r²SCAN with spin–orbit coupling run on tetragonal MnCoSb [P4/nmm] finished: spin magnetisation = 1.18 T; vs measured: MnCoSb (Fm-3m): saturation moment per atom 1.333 μB (magnetization)